Calculated properties

[HSEsol] spinel CdCr2Se4 [Fd-3m]: spin moment per Cr atom = 3.00 μ_B
[AM05] trichromium silicide (Cr3Si) [Pm-3n]: spin moment per Cr atom = 0.00 μ_B
[r2SCAN+D4] A15 Cr3Ga [Pm-3n]: spin moment per Cr atom = 2.91 μ_B
[PBE+U] PdCrO2 delafossite: spin moment per Cr atom = 2.43 μ_B; vs experiment: ordered moment 2.2 μB (delafossite, single crystal, for Cr, 2 K, single-crystal neutron diffraction)